Task: estimate the DFT (r2SCAN) result for HfTiN2 [I41/amd, tetragonal].
Answer: EFG V_zz (Hf) 2.14 ×10²¹ V/m², Hf quadrupolar asymmetry parameter η_Q 0.00, magnitude of C_Q(Hf) 174 MHz, highest NQR transition frequency for Hf 37.4 MHz, EFG V_zz (Ti) -0.80 ×10²¹ V/m² and Ti quadrupolar asymmetry parameter η_Q 0.00

Task: estimate the HSE06+D3 result for kochkarite (PbBi4Te7) [P-3m1].
Answer: ΔE_f -0.29 eV/atom
Experiment gives it a formation enthalpy of -253 kJ/mol, or -0.2185 eV/atom (298 K).

Task: estimate the DFT (r2SCAN) result for La2RhGa8 [P4/mmm, tetragonal].
Answer: optical absorption per unit volume of a small spherical particle in water between 400 and 700 nm 15 μm²/μm³ and optical absorption per unit volume of a small spherical particle in water between 700 and 1350 nm 3.8 μm²/μm³

Task: estimate the r2SCAN+rVV10 and PBEsol+U result for monoclinic MnSb2S4.
Answer: ε_inf 10.4, index of refraction 3.22, Δn 0.590, normal-incidence reflectivity from ε_∞ 0.277, electronic contribution to the polarizability 29.7 Å³ per formula unit and highest LO frequency of the IR-active modes 335 cm-1

Task: estimate the DFT (r2SCAN) result for K3Sc(IO3)6 [P-1, triclinic].
Answer: average Bader volume per K atom 19.5 Å3, average Bader volume per Sc atom 8.6 Å3, average Bader volume per I atom 16.4 Å3 and average Bader volume per O atom 16.5 Å3

Q: What does DFT (r2SCAN) give for DyGa [Cmcm]?
A: The optical absorption per unit volume of a small spherical particle in water between 400 and 700 nm is 19 μm²/μm³ and the optical absorption per unit volume of a small spherical particle in water between 700 and 1350 nm is 7.0 μm²/μm³.

Q: What does DFT (r2SCAN) give for ZnAlSbS [R3m, rhombohedral]?
A: The magnetic moment per atom is 0.00 μB per atom.

Task: estimate the DFT (r2SCAN) result for Ge substituting for Al (site 2 of 4) in In2Al4As5Sb [P3m1] (1 in 16).
Answer: substitutional energy 1.83 eV

Q: What does DFT (r2SCAN) give for HfTi3Ru4 [Pmmm, orthorhombic]?
A: The incompressibility is 222 GPa.

Task: estimate the r2SCAN+rVV10 result for Cs2Hg6S7 [P42nm, tetragonal].
Answer: atomic volume 27.3 Å³ per atom
In the lab, Cs2Hg6S7 (P42nm) shows a volume of 27.62 Å³/atom (215 K, diffraction).

Task: estimate the r2SCAN+U result for SrLa2Mn2O7 [I4mm, tetragonal].
Answer: magnetization 0.60 T and degree of spin polarisation at the Fermi energy 100 %

Task: estimate the DFT (r2SCAN) result for Pd3Zn2 [P4/mmm, tetragonal].
Answer: 450 nm reflectance 52 %, 550 nm reflectance 58 %, 633 nm reflectance 62 % and 650 nm reflectance 63 %